DFT results

| Crystal | Space group | Case | observed | Method | Formation energy [eV per atom] |
|---|---|---|---|---|---|
| NbMn4Ga | F-43m | - | - | r²SCAN | 0.00 |
| CdAu2Br4 | I-42m | - | - | r²SCAN+rVV10 | -0.28 |
| Sc3OsC4 | Immm | - | - | r²SCAN | -0.55 |
| hexagonal bismuth selenochloride (BiSeCl) | P6$_3$mc | - | - | r²SCAN+D3(BJ) | -0.78 |
| tetragonal NiRh$_2$Cu intermetallic | I$\bar{4}$m2 | - | - | r²SCAN | 0.05 |
| cubic K$_4$Pa$_3$NpO$_{12}$ (potassium protactinium neptunium oxide) | Im$\bar{3}$m | - | - | r²SCAN | -3.27 |
| rhombohedral LaTiAs$_2$ (lanthanum titanium arsenide) | R$\bar{3}$m | - | - | rMS-RPBEl | -1.18 |
| tetragonal Zr$_4$Ag intermetallic | I4/mmm | - | - | r²SCAN | -0.03 |
| tetragonal YHfPt$_6$ intermetallic | P4/mmm | - | - | r²SCAN | -1.12 |
| La2S2Se | Immm | - | - | GGA-PBEsol | -2.08 |
| CaLaAuSSe2 | Cmcm | - | - | WC | -1.57 |
| orthorhombic Pt$_3$In$_4$ intermetallic | Cmmm | - | - | PET-OMAD-S (machine-learned potential) | -0.40 |
| Ca3Am2Sb3O14 | C2/m | - | - | r²SCAN | -2.58 |
| tetragonal LaNbGa intermetallic | P4/nmm | - | - | r²SCAN | -0.35 |
| hexagonal beryllium selenide (BeSe) | P6$_3$/mmc | - | - | HSE | -0.39 |
| orthorhombic CsCuSe$_4$ (cesium copper selenide) | P2$_1$2$_1$2$_1$ | - | - | r²SCAN+rVV10 | -0.48 |
| Mo2TaW2N5 | P3m1 | - | - | DFT-LDA | -0.81 |
| geversite (platinum diantimonide) | - | - | formation enthalpy = -161 kJ/mol (at 298 K, by direct synthesis calorimetry) | r²SCAN+rVV10 | -0.53 |
| tetragonal YZn$_2$Ge (yttrium zinc germanide) | P4/mmm | - | - | AM05 | -0.43 |
| orthorhombic Ti$_2$NbC$_3$ (titanium niobium carbide) | Pnma | - | - | r²SCAN | -0.90 |
| hexagonal plutonium monosulfide (PuS) | P6$_3$/mmc | hexagonal wurtzite as starting point | PuS (Fm-3m): formation enthalpy = -2.2766 eV/atom (298 K) | SevenNet-0 (machine-learned potential) | -1.62 |
| KSr7Ta2V6O24 | R-3m | - | - | GGA-PBEsol | -2.86 |
| Zr2Mo3Al | R-3m | - | - | r²SCAN | -0.26 |
| cubic TiRhCuSn intermetallic | F$\bar{4}$3m | - | - | revTPSS | -0.53 |